Computed values

Calculations on CoTa2F12 (space group P-1) with r²SCAN+U+rVV10 yield a ΔH_f of -3.27 eV atom⁻¹.
With r2SCAN meta-GGA, we obtain for Cu2MnCr2WSr3 (space group P-3m1, #164) a ΔH_f of 0.02 eV atom⁻¹.
Calculations on RuNb2B2 (space group P4/mnc, #128) with r2SCAN meta-GGA yield a ΔH_f of -0.69 eV atom⁻¹.
Calculations on GaFe3Sc2 (space group R-3m, #166) with r2SCAN meta-GGA yield a ΔH_f of -0.29 eV atom⁻¹.
With r2SCAN meta-GGA, we obtain for AlCo2W3 (space group P4/mmm, #123) a ΔH_f of 0.03 eV atom⁻¹.
With r2SCAN meta-GGA, we obtain for Bi2Cu2ZrO4S2 (space group I4/mmm) a ΔH_f of -1.53 eV atom⁻¹.
With r2SCAN meta-GGA, we obtain for CuLaBaO3 (space group Cmcm, #63) a ΔH_f of -2.59 eV atom⁻¹.
With r2SCAN meta-GGA, we obtain for AlTa5Si2 (space group I4/mcm, #140) a ΔH_f of -0.59 eV atom⁻¹.
With r²SCAN+rVV10, we obtain for GeV2O7 (space group P21/c) a ΔH_f of -2.30 eV atom⁻¹.
With r²SCAN+rVV10, we obtain for Li3ScCl6 (space group P63/mcm) a ΔH_f of -2.26 eV atom⁻¹.
With rSCAN, we obtain for Ni6PdCoGe4 (space group P4mm, #99) (superlattice with 1/1 periodicity) (remark: doubtful: it includes the strain energy of another functional's geometry) a ΔH_f of -0.25 eV atom⁻¹.
With r²SCAN+rVV10, we obtain for CdTl2I2Cl2 (space group I4/mmm, #139) a ΔH_f of -1.03 eV atom⁻¹.
With r2SCAN meta-GGA, we obtain for A-site-ordered Mn2LaBaO6 a ΔH_f of -2.82 eV atom⁻¹.
Calculations on ScAuBa2O6 (space group Fm-3m, #225) with r2SCAN meta-GGA yield a ΔH_f of -2.31 eV atom⁻¹.
With r²SCAN+rVV10, we obtain for AsN4S4F5 (space group P21/m) a ΔH_f of -0.73 eV atom⁻¹.
Measurements on Ag2Y (I4/mmm) find a formation enthalpy of -79.8 kJ/mol (high-temperature direct synthesis calorimetry). Calculations on Ag2Y (space group I4/mmm, #139) with BEEF-vdW yield a ΔH_f of -0.32 eV atom⁻¹.
With r2SCAN meta-GGA, we obtain for PtIrBa2Ge (space group P4/nmm, #129) a ΔH_f of -0.73 eV atom⁻¹.
With r2SCAN meta-GGA, we obtain for Hg2ZnTe2Se (space group Imm2) a ΔH_f of -0.35 eV atom⁻¹.
In the lab, CrCl3 (C2/m) shows a formation enthalpy of -570.3 kJ/mol (monoclinic, 298 K). With LAK, we obtain for monoclinic chromium trichloride a ΔH_f of -1.66 eV atom⁻¹.
Calculations on Sn2Zn (space group I4/mcm, #140) with r²SCAN+rVV10 yield a ΔH_f of 0.15 eV atom⁻¹.
With r2SCAN meta-GGA, we obtain for Zn8NbZr2Sc (space group R3m, #160) a ΔH_f of -0.32 eV atom⁻¹.
Calculations on LuRu2 (space group Fd-3m) with r2SCAN meta-GGA yield a ΔH_f of -0.36 eV atom⁻¹.
With r2SCAN meta-GGA, we obtain for CuBaTe2S4 (space group I-42m, #121) a ΔH_f of -0.63 eV atom⁻¹.
With r2SCAN meta-GGA, we obtain for WMg6O8 (space group Cmmm, #65) a ΔH_f of -2.74 eV atom⁻¹.
When GdPd (Cmcm) is measured, the formation enthalpy is -165 kJ/mol (by direct synthesis calorimetry). Calculations on GdPd (space group Cmcm) with PBE0 yield a ΔH_f of -0.93 eV atom⁻¹.
With MACE-MPA-0 (machine-learned potential), we obtain for RhKS2 (space group R-3m, #166) a ΔH_f of -0.50 eV atom⁻¹.
With r2SCAN meta-GGA, we obtain for SmPm4N5 (space group I4, #79) a ΔH_f of -1.69 eV atom⁻¹.
With r²SCAN+rVV10, we obtain for C19H20Ru (space group P-1) a ΔH_f of 0.00 eV atom⁻¹.
Calculations on PtAg2F6 (space group P-3m1, #164) with rev-vdW-DF2 yield a ΔH_f of -1.26 eV atom⁻¹.
With r²SCAN+rVV10, we obtain for C16H12ClN3S (space group P-1) a ΔH_f of 0.03 eV atom⁻¹.
Calculations on V2Cs2Te2S (space group Cmmm, #65) with r²SCAN+rVV10 yield a ΔH_f of -1.02 eV atom⁻¹.
Calculations on TiCuTeO5 (space group P2_1/c, #14) with r²SCAN+rVV10 yield a ΔH_f of -1.84 eV atom⁻¹.